Calculated properties

At the r2SCAN with HSE06 band edges level, Al on Ge's site in BeGeAs2 in I-42d (in the growth that favours it most) shows a formation energy with Fermi level in mid gap of -0.12 eV.
At the r2SCAN level, BaMg2Pd3 in P6/mmm, #191 shows a resistivity times mean free path along worst axis of 26.3 ×10⁻¹⁶ Ω m².
At the HSE06 level, skutterudite Co2Ge3S3 shows an electronic permittivity of 13.2, a refractive index of 3.63, a birefringence of 0.062, a reflectance below the gap of 0.323 and an electronic polarisability of 24.5 Å³ per formula unit.
According to r2SCAN+SOC, Ba3N4U in Fmm2, #42 has a valence spin splitting of 0.00 meV, a valence spin splitting coefficient α of 0.17 eV Å, a conduction spin splitting of 31 meV and a conduction spin splitting coefficient α of 0.23 eV Å.
At the r2SCAN+U level, O4VZn2 in Imma, #74 shows an electron effective mass of 5.60 electron masses.
According to BEEF-vdW, CuTlTe2 in P-4m2 has an elastic constant C44 of 18.30 GPa, a Poisson's ratio (Hill average) of 0.324, a longitudinal speed of sound in a polycrystal of 2.795 km/s, a transverse speed of sound in a polycrystal of 1.425 km/s and an elastic Debye temperature of 147.1 K.
According to r2SCAN, SrAu2Zn3 in P6/mmm has a colour CIELAB (L*) of 88, a colour CIELAB (a*) of -1, a colour CIELAB (b*) of 7 and a colour CIELAB (C*) of 7.
According to HSE06, At4Na3Tl in Cmmm, #65 has a computed least direct gap of 3.32 eV, a computed band gap with spin-orbit coupling of 2.62 eV and a computed least direct gap with spin-orbit coupling of 2.66 eV.
At the r2SCAN with HSE06 band edges level, H at an interstitial site (H_{i}) in FK5O13Si4Y2 in P2_1/m, #11 shows a transition level above valence band (+1/-1) of 4.09 eV and a transition level below conduction band (+1/-1) of 2.08 eV.
According to r2SCAN+rVV10 with HSE06 band edges, antisite Se on the In sublattice (Se_{In}) in In2Se3 (indium sesquiselenide) in Cc, #9 (at (0.03, 0.26, 0.5), Wyckoff 4a) (remark: further charges may be stable) has a zero phonon line (electron capture at charge 0) of 0.81 eV, a relaxation energy (electron capture at charge 0) of 0.50 eV, a mean phonon energy (electron capture at charge 0) of 19 meV, a lower bound on the Huang Rhys factor (electron capture at charge 0) of 26.6 and a classical barrier to nonradiative capture (electron capture at charge 0) of 0.05 eV.
At the r2SCAN+U level, Zn2GeO4 in Imma shows a volume of 10.4 Å³ per atom. In the lab, Zn2GeO4 (R-3) shows a volume of 13.41 Å³/atom (diffraction).
At the r2SCAN+U+rVV10 level, TiICl2 in Amm2 shows a distance to the next valence band of its spin of 0.00 eV.
According to r2SCAN, Ga2Zr in Cmmm, #65 has a formation energy of -0.62 eV per atom.
At the r2SCAN level, Pd4Si4Sr in I4/m, #87 shows a states at the Fermi level of 0.14 per eV per atom.
According to r2SCAN, Ga2Mg5Sn in I4/mcm, #140 has a states at the Fermi level of 0.37 per eV per atom.
According to r2SCAN, O6Si2Zr in C2/c, #15 has a distance to the next valence band of 0.01 eV.
According to r2SCAN, Mo2SSe3 in P3m1, #156 has a rms displacement along one axis (S, 0 K) of 4.5 pm, a rms displacement along one axis (S, 300 K) of 7.6 pm, a rms displacement along one axis (Se, 0 K) of 3.7 pm, a rms displacement along one axis (Se, 300 K) of 7.5 pm, a rms displacement along one axis (Mo, 0 K) of 3.2 pm and a rms displacement along one axis (Mo, 300 K) of 6.6 pm.
According to r2SCAN, Ga4InPd in I4/mcm, #140 has a volume of 18.6 Å³ per atom.
At the r2SCAN with HSE06 band edges level, N substituting for O (N_{O}) in BaIn2O4 in P2_1/m, #11 (site multiplicity 2, Wyckoff letter e, coordinates 0.15 0.25 0.07) (remark: further charges may be stable) shows a unpaired electrons (charge +3) of 2, a unpaired electrons (charge 0) of 1 and a unpaired electrons (charge -1) of 0.00.
According to r2SCAN, AsIrS in Pca2_1, #29 (temp. 300 K) has a median free path (heat carriers) of 200 nm, a median speed (heat carriers) of 3.1 km/s and a median lifetime (heat carriers) of 60 ps.
According to r2SCAN+rVV10, the (110) facet of CuInSiTe4 in I-4, #82 has a surface energy of 0.51 J/m².
According to r2SCAN+rVV10, C6H12CuN4OS2 in Cc, #9 has a field gradient Vzz (Cu) of -8.85 ×10²¹ V/m², a field gradient's asymmetry (Cu) of 0.39, a quadrupole coupling size (Cu) of 47.1 MHz, a highest NQR line (Cu) of 24.1 MHz, a field gradient Vzz (O) of -17.3 ×10²¹ V/m² and a field gradient's asymmetry (O) of 0.81.
At the r2SCAN level, AsCuF7Sr in Pc, #7 shows a volume of 13.9 Å³ per atom.
At the r2SCAN+rVV10 level, P42/mnm RuO2(100) on Pnma SrTa2O6(100) (remark: this method failed a lab check: work of separation) shows a work of separation of 1.47 J/m².